Formula  Space group  Case  Functional  Remark  Result  experiment
Ba2RhO4  I41/acd  -  DFT (r2SCAN)  -  elastic shear modulus 49.5 GPa; Young's modulus of elasticity 130 GPa; Poisson ratio 0.31; ρ 6.86 g/cm^3; bulk modulus under hydrostatic loading 116 GPa  -
Zr3S2Se2Te2  P3m1  P3m1 order with 18% unlike pairs  PET-OMat-S (machine-learned potential)  doubtful: it includes the strain energy of another functional's geometry  total energy with respect to the P3m1 configuration with 16% unlike-atom pairs -17.31 meV/atom  -
HfNiSb  P-6m2  -  DFT (r2SCAN)  -  Ni NQCC (absolute value) 12.9 MHz; highest Ni NQR frequency 6.43 MHz; EFG Vzz (Sb) 0.27 ×10²¹ V/m²; η of the EFG at Sb 0.00; Sb NQCC (absolute value) 3.56 MHz; highest Sb NQR frequency 1.07 MHz  -
gamma-gallium selenide  -  +2.4% uniaxial strain along [1-100], other dimensions held  HSE06+D3  doubtful: two programs disagree under rev-vdW-DF2  calculated Eg 1.63 eV  unstrained GaSe (R3m): band gap 2.0 eV
MgNiIr5CdB2  P2/m  -  DFT (r2SCAN)  -  bulk modulus K 245 GPa  -
largely disordered Ti3Sc on Al2O3, with 2 O/nm² at the interface  -  -  DFT (r2SCAN)  a learned potential made the glass; this method failed its lab check  effective workfunction Φ_eff 3.398 eV  -
Y5Ru4Ag  P4/mmm  -  DFT (r2SCAN)  -  elastic constant C11 194 GPa; elastic constant C12 56.3 GPa; elastic constant C13 67.8 GPa; elastic constant C33 151 GPa; elastic constant C44 37.2 GPa; elastic constant C66 36.6 GPa  -
Ba2MgAg2  P4/mbm  -  DFT (r2SCAN)  -  E_f -0.20 eV per atom  -
MnAl2O4 spinel  Fd-3m  -  r²SCAN+D3  D3 may have made this false  G (polycrystalline average) 82.4 GPa; orientation-averaged Young's modulus 218 GPa; isotropic Poisson ratio ν 0.322; single-crystal elastic constant C11 281 GPa; single-crystal elastic constant C12 166 GPa; single-crystal elastic constant C13 166 GPa  shear modulus 88.7 GPa (single crystal, Brillouin scattering), C11 271.3 GPa (single crystal, Brillouin scattering), C12 164.8 GPa (single crystal, Brillouin scattering)
PtGeSe  Pca21  electrons  r²SCAN+SOC  The undoped crystal's own electrons and holes change the coefficient by 10 μV/K or more up to 10¹⁸ per cm³ at 600 K and up to 10¹⁹ at 900 K, and the second set's often at heavier doping and lower temperature too. Those values hang on the gap, and on giving electrons and holes the same relaxation time. r2SCAN usually makes a gap too narrow. HSE06 gives these bands a gap of 0.86 eV  peak relaxation-time-normalized power factor at 300 K with S at least 100 μV K⁻¹ in absolute value 6.6 ×10¹⁰ W/(m K² s); peak relaxation-time-normalized power factor at 600 K with S at least 100 μV K⁻¹ in absolute value 22 ×10¹⁰ W/(m K² s); peak relaxation-time-normalized power factor at 900 K with S at least 100 μV K⁻¹ in absolute value 48 ×10¹⁰ W/(m K² s)  -
LiHAt  C2/m  -  r²SCAN+rVV10 shifted to the HSE06 gap  -  refractive index n (λ → ∞) 1.83; optical dielectric constant 3.35; real refractive index (589 nm) 1.88; double refraction at long wavelengths 0.045; birefringence at 589 nm 0.050; Abbe number Vd 23  -
Li2CaCeF8  I-4  -  r²SCAN shifted to the HSE06 gap  -  energy at which direct absorption first reaches 1 per micrometre 4.84 eV; calculated absorption threshold measured from the band-gap energy 0.02 eV; energy at which direct absorption first reaches 10 per micrometre 4.89 eV; linear absorption coefficient (direct transitions, 589 nm) 0.00 per μm; η_max of an ideal 0.5 μm thick solar cell (direct transitions only) 0.0 %  -